Compound  Space group  Case  lab value  Method  Remark  Result
β-LaB5O9  -  T/K = 600  -  DFT (r2SCAN)  -  size of cubic forces relative to harmonic forces in per cent for classical thermal motion 16; Γ_4ph as a percentage of Γ_total for heat-carrying phonons 12; off-diagonal contribution to lattice thermal conductivity in percent 31
AgZn2GaTe4  I-42m  -  -  SG4  without LO-TO splitting  highest optical phonon frequency at Γ 207 cm^-1
ScTa2Mn9  R-3m  -  -  DFT (r2SCAN)  -  number of electrons in occupied 3d states per Sc atom 2.0; occupied Sc 3d band centre relative to EF -1.73 eV; number of electrons in occupied 5d states per Ta atom 4.2; occupied Ta 5d band centre relative to EF -2.13 eV; number of electrons in occupied 3d states per Mn atom 5.7; occupied Mn 3d band centre relative to EF -2.89 eV
Ti6CuBi2  P-62m, hexagonal  -  -  DFT (r2SCAN)  -  number of electrons in occupied 6p states per Bi atom 3.8; occupied Bi 6p band centre relative to EF -3.69 eV
Cu4Hg2SnGeS8  Amm2, orthorhombic  -  -  hybrid DFT (HSE06)  -  calculated lowest direct bandgap 0.934 eV
InSe on WSeS  -  -  -  HSE06 with r²SCAN's spin-orbit shift  -  calculated energy gap of the bottom layer 1.904 eV; calculated energy gap of the top layer 2.388 eV
Lu3SnC  Pm-3m  -  -  DFT (r2SCAN)  -  Fermi-level DOS including spin-orbit effects 0.41 per eV per atom
post-perovskite CaPtO3 (001) surface  -  top layer O, then Pt, from the bulk band edges  -  DFT (r2SCAN)  -  valence band maximum below the vacuum level 6.69 eV
C13H11BF2N2O  P-1  -  -  r²SCAN+rVV10  -  Vzz(B) -0.41 ×10²¹ V/m²; η of the EFG at B 0.73; magnitude of the B quadrupole coupling constant 0.406 MHz; highest NQR transition frequency for B 0.220 MHz; Vzz(O) 12.8 ×10²¹ V/m²; η of the EFG at O 0.11
C6H4N2Se  P21/c, monoclinic  -  -  r²SCAN+rVV10 shifted to the HSE06 gap  -  lowest photon energy with direct absorption coefficient α_dir ≥ 1 μm⁻¹ 4.38 eV; calculated absorption onset relative to the band gap 0.09 eV; lowest photon energy with direct absorption coefficient α_dir ≥ 10 μm⁻¹ 4.57 eV; α_dir(589 nm) 0.00 per μm; maximum theoretical PV efficiency for a 0.5-micrometer-thick absorber (direct absorption only) 0.0 %
zinc-blende MgS  -  -  MgS (Fm-3m): volume 17.61 Å³/atom (diffraction)  vdW-DF3-opt2  -  V/N 22.7 Å³ per atom
Y7Ir2Te2  Imm2  -  -  DFT (r2SCAN)  -  imaginary dielectric function ε2 (interband only) at 0.5 eV 45; imaginary dielectric function ε2 (interband only) at 0.75 eV 32; imaginary dielectric function ε2 (interband only) at 1 eV 31; imaginary dielectric function ε2 (interband only) at 1.25 eV 26; imaginary dielectric function ε2 (interband only) at 1.5 eV 16; imaginary dielectric function ε2 (interband only) at 2 eV 12
Mg2Ni6N  Fm-3m, cubic  -  -  DFT (r2SCAN)  -  Ni 3d partial density of states at the Fermi level per eV per Ni atom 0.65; N 2p partial density of states at the Fermi level per eV per N atom 0.45
MnCr2Te4  Fd-3m, cubic  -  -  r²SCAN+rVV10  -  Fermi-level DOS including spin-orbit effects 0.11 per eV per atom
DyAgSn  P63mc, hexagonal  -  -  DFT (PBEsol)  4f moments left out  net magnetization 0.00 Bohr magnetons per atom
PoCl3F  C2/m  -  -  hybrid DFT (HSE06)  -  calculated Eg 3.95 eV